Br2ClIn2Tl (No. 139) | r2SCAN+rVV10 | cell volume per atom: 34.1 Å³ per atom
ordered Ta0.5Nb0.5C (No. 166) | DFT (r2SCAN) | fully quasi-harmonic mean linear thermal expansivity at T = 300 K computed with r2SCAN: 6.5 ppm/K | r²SCAN fraction of the positive part of CTE(300 K) compensated by modes with γ_i < 0: 0.00 %
Ni2B (110)/Ge (111) interface | r2SCAN+rVV10 with HSE06 band edges (remark: this method failed a lab check: a barrier's change between two metals on one substrate) | electron Schottky barrier: 0.28 eV | hole Schottky barrier: 0.39 eV
ordered Sc0.5In0.5N (No. 10) | SCAN (remark: doubtful: it includes the strain energy of another functional's geometry) | E_f: -1.03 eV/atom
CoGe (Pnma), (001) surface, 9.1 Å film | HISS | density of states N(E) averaged over approximately E_F ± 0.2 eV: 0.360 states/eV per atom
BaZrO3 (100) on PdS (001) | r2SCAN+rVV10 with HSE06 band edges | valence band step from PdS to BaZrO3: -1.23 eV | conduction band step from PdS to BaZrO3: 2.57 eV
MoN (No. 62) | DFT (r2SCAN) | calculated band gap: 0.00 eV [experiment: MoN (P63mc): band gap = 0 eV (a metal, no gap)]
BeSe2Zn (No. 31) | DFT (r2SCAN) | cell volume per atom: 19.9 Å³ per atom
Ba4H14Mg3 (No. 189) | DFT (r2SCAN) | energy above the convex hull: 61 meV atom⁻¹ | E_coh: 2.66 eV/atom | mass density: 3.35 g/cm3
Na2PuSbSe4 (No. 10) | hybrid DFT (HSE06) | calculated E_g (direct): 1.69 eV
amorphous In0.66Si0.22Ge0.12O1.67 | r2SCAN+rVV10 (remark: a learned potential made the glass; this method failed its lab check; its conductivities tend to be low) | 600 K thermal conductivity by the Allen-Feldman (AF) method: 0.719 W/m-K
AgAu2CuMg2Zr2 (No. 115) | DFT (r2SCAN) | bulk modulus B: 116 GPa
AgCaPdZn (No. 160) | DFT (r2SCAN) | ρλ along the worst axis: 18.3 ×10⁻¹⁶ Ω m²
Li3Cr3GeO8 (R-3m) | r2SCAN+U | net spin moment: 0.00 μ_B/atom
CuBe2GaTe4 (I-4) | the Bethe-Salpeter equation for an X-ray absorption spectrum (on r2SCAN's bands) (remark: at one of Be's 2 sites) | X-ray absorption cross section at the first maximum of the beryllium K edge from the Bethe–Salpeter equation: 7.50 Mb
MnN4ReSr2 (No. 59) | DFT (r2SCAN) | magnitude of the spin contribution to the manganese magnetic moment in the presence of SOC: 3.49 μ_B | magnitude of the spin contribution to the rhenium magnetic moment in the presence of SOC: 0.17 μ_B
LaSeF (Pnma), at 300 K | r2SCAN+rVV10 | frequency ω at which the normalized cumulative κ_L reaches 50%: 39 cm-1 | frequency ω at which the normalized cumulative κ_L reaches 90%: 124 cm-1
Ca2Ge (No. 62), vacancy on the Ge sublattice | r2SCAN with HSE06 band edges (remark: further charges may be stable) | N_unpaired (q = +2): 0.00 | N_unpaired (q = +1): 1 | N_unpaired (q = 0): 2
MgHg2S3 (Imm2), holes | HSE06 with spin–orbit coupling | maximum power factor per unit relaxation time (PF/τ) at 300 K: 12 ×10¹⁰ W/(m K² s) | maximum power factor per unit relaxation time (PF/τ) at 600 K: 35 ×10¹⁰ W/(m K² s) | maximum power factor per unit relaxation time (PF/τ) at 900 K: 62 ×10¹⁰ W/(m K² s)
AgIn2La3 (No. 123) | DFT (r2SCAN) | ε′(633 nm): -5.4 | imaginary part of the dielectric function at 633 nm: 22
(112)-oriented ClCsF3Sb surface (No. 121), outermost layer half a plane of Cl, subsurface 2 Cs and, on the other side, outermost layer half a plane of Cl, subsurface Cs | DFT (r2SCAN) | γ_avg: 0.14 J m-2 | mean direction-averaged surface stress (tensile positive): 0.1 N/m
SrMg3TiN4 (I41/a), Nb on Ti's site | r2SCAN with HSE06 band edges | free-to-bound emission linewidth at 300 K (hole capture in charge state 0): 0.59 eV
cubic BaTiO3 (Pm-3m), (211) surface | DFT (r2SCAN) | surface energy γ: 0.93 J m-2
AgO6PdPt2 (No. 65) | DFT (r2SCAN) | main component V_zz of the EFG tensor at Ag: 10.1 ×10²¹ V/m² | silver electric field gradient (EFG) asymmetry parameter: 0.81